Simulation summary

- C16H16N2O4 [P-1]: r2SCAN+rVV10 bulk elastic modulus 15 GPa
- La4SbP2Se [P2/m]: r2SCAN+rVV10 bulk elastic modulus 72 GPa
- TaWCN [Pmm2]: DFT (PBEsol) bulk elastic modulus 383 GPa
- K2SiS4 [C2]: r2SCAN meta-GGA bulk elastic modulus 16 GPa
- Mg6Pd3Sn [P4/mmm]: r2SCAN meta-GGA bulk elastic modulus 64 GPa
- CaV2Ir2 [I4/mmm]: r2SCAN meta-GGA bulk elastic modulus 147 GPa
- C18H21O6P [P1]: r2SCAN+rVV10 bulk elastic modulus 12 GPa
- MgFeCo2C [C2/m]: r2SCAN meta-GGA bulk elastic modulus 141 GPa
- aragonite CaCO3 [Pnma]: r2SCAN meta-GGA bulk elastic modulus 77 GPa [expt.: bulk modulus = 65.4 GPa (aragonite, powder, 298 K, high-pressure synchrotron X-ray diffraction)]
- Mn2PS6 [P-31m]: r2SCAN+rVV10 bulk elastic modulus 44 GPa
- Zr2AuAs4 [P-4m2]: HSE06 hybrid DFT bulk elastic modulus 117 GPa
- Au5HgSi [P4/mmm]: r2SCAN meta-GGA bulk elastic modulus 128 GPa